- Mn2CuS3 [Ibam]: HSE06 calculated minimum vertical gap between the valence and conduction bands 1.70 eV
- CrYPoO6 [P-31c]: HSE06 calculated minimum vertical gap between the valence and conduction bands 2.04 eV, bandgap calculated with spin–orbit coupling (SOC) 1.97 eV
- Ge3Si3AsN7 [P31c]: HSE06 calculated minimum vertical gap between the valence and conduction bands 4.02 eV, bandgap calculated with spin–orbit coupling (SOC) 3.98 eV, mass per unit volume 4.74 g/cm3, decomposition energy ΔEd (compound minus competing phases) 150 meV atom⁻¹
- Ir5Ba6O16 [Cmce]: HSE06 calculated minimum vertical gap between the valence and conduction bands 0.36 eV
- In6S7 [P21/m], using the r²SCAN-relaxed structure: an optimally tuned hybrid with spin-orbit coupling calculated minimum vertical gap between the valence and conduction bands 1.14 eV; vs measured: band gap = 0.64 eV (single crystal, electrical conductivity and Hall coefficient against temperature)
- YSc5N6 [C2/m]: HSE06 calculated minimum vertical gap between the valence and conduction bands 1.85 eV
- PdSe [P42/mbc]: PBE0 calculated minimum vertical gap between the valence and conduction bands 1.58 eV
- Al4EuBaO8 [P-31m]: HSE06 calculated minimum vertical gap between the valence and conduction bands 2.21 eV
- C6H10N3O11P2Tb [C2/c]: HSE06 (remark: 4f levels left out) calculated minimum vertical gap between the valence and conduction bands 4.94 eV
- cubic double perovskite NbCrSr2O6: HSE06 calculated minimum vertical gap between the valence and conduction bands 3.60 eV
- Ba2NF [R-3m]: r2SCANh calculated minimum vertical gap between the valence and conduction bands 1.80 eV, bandgap calculated with spin–orbit coupling (SOC) 1.79 eV, mass per unit volume 5.58 g/cm3, decomposition energy ΔEd (compound minus competing phases) 0 meV atom⁻¹
- YbRb2I4 [I4/mmm]: HSE06 calculated minimum vertical gap between the valence and conduction bands 3.12 eV, bandgap calculated with spin–orbit coupling (SOC) 2.51 eV, calculated Eg^dir (with SOC) 2.51 eV
- V3LaO9 [P21/m]: HSE06 calculated minimum vertical gap between the valence and conduction bands 4.22 eV, bandgap calculated with spin–orbit coupling (SOC) 4.20 eV
- type-V clathrate Si [P63/mmc]: HSE06 calculated minimum vertical gap between the valence and conduction bands 1.98 eV, bandgap calculated with spin–orbit coupling (SOC) 1.97 eV; vs measured: Si (Fd-3m): smallest direct gap = 3.5 eV (single crystal, approximate); Si (diamond structure, Fd-3m): band gap = 1.12 eV
- Cu3VO4 [I-42m]: r2SCAN+U calculated minimum vertical gap between the valence and conduction bands 1.27 eV; vs measured: optical gap = 1.17 eV (roughly, at an unstated temperature, by diffuse reflectance, on a powder)
- Na10O3Br4 [I4/mmm]: HSE06 calculated minimum vertical gap between the valence and conduction bands 3.39 eV, bandgap calculated with spin–orbit coupling (SOC) 3.38 eV
- PtCs2 [P-3m1]: HSE06+D3 calculated minimum vertical gap between the valence and conduction bands 2.24 eV, bandgap calculated with spin–orbit coupling (SOC) 1.72 eV, mass per unit volume 6.34 g/cm3, decomposition energy ΔEd (compound minus competing phases) 144 meV atom⁻¹
- K3NaSi4 [P21/c]: HSE06 calculated minimum vertical gap between the valence and conduction bands 1.92 eV, bandgap calculated with spin–orbit coupling (SOC) 1.74 eV
- YNaP2S6 [P-1]: HSE06 calculated minimum vertical gap between the valence and conduction bands 3.61 eV, bandgap calculated with spin–orbit coupling (SOC) 3.57 eV
- Ba3Ca2P3O12F [P63/m]: r2SCAN calculated minimum vertical gap between the valence and conduction bands 5.90 eV
- MgGaRhO4 [P4122]: r2SCAN calculated minimum vertical gap between the valence and conduction bands 1.59 eV
- C9H15NO8 [P21]: r2SCAN+rVV10 calculated minimum vertical gap between the valence and conduction bands 3.41 eV
- MnYSr2O5 [Cmc21]: HSE06 calculated minimum vertical gap between the valence and conduction bands 3.24 eV
- IrLaNa2H8 [P-3m1]: HSE06 calculated minimum vertical gap between the valence and conduction bands 2.98 eV, bandgap calculated with spin–orbit coupling (SOC) 2.91 eV, calculated Eg^dir (with SOC) 2.94 eV
- Nb13NaO33 [C2/m]: HSE06 calculated minimum vertical gap between the valence and conduction bands 3.64 eV, bandgap calculated with spin–orbit coupling (SOC) 3.18 eV
- Al2Sr5As6 [Pbam]: HSE06 calculated minimum vertical gap between the valence and conduction bands 0.83 eV, bandgap calculated with spin–orbit coupling (SOC) 0.82 eV
- Li5H4F [R-3m]: r2SCAN calculated minimum vertical gap between the valence and conduction bands 4.31 eV
- SbBr5Cl6 [P-1]: HSE06 calculated minimum vertical gap between the valence and conduction bands 2.63 eV, bandgap calculated with spin–orbit coupling (SOC) 2.52 eV, calculated Eg^dir (with SOC) 2.59 eV
- VRbO3 [Pbcm]: GW (G0W0 from r2SCAN) calculated minimum vertical gap between the valence and conduction bands 5.68 eV, Z_VBM 0.74, QP weight at the CBM 0.75, bandgap calculated with spin–orbit coupling (SOC) 5.64 eV, calculated Eg^dir (with SOC) 5.68 eV; vs measured: band gap = 3.1 eV (powder, 295 K, diffuse reflectance)
- BaCdPuO5 [C2/c]: HSE06 calculated minimum vertical gap between the valence and conduction bands 2.55 eV
- olivine-type Mg2GeSe4, using the r²SCAN-relaxed structure: PBEsol-1/2 calculated minimum vertical gap between the valence and conduction bands 2.46 eV; vs measured: band gap = 2.02 eV (orthorhombic, single crystal)
- ramsdellite TiO2: HSE06 calculated minimum vertical gap between the valence and conduction bands 4.28 eV, bandgap calculated with spin–orbit coupling (SOC) 4.14 eV; vs measured: TiO2 (anatase, I41/amd): smallest direct gap = 3.98 eV (experiment quoted from earlier work); TiO2 (phase not stated): band gap = 3.0 eV (298 K)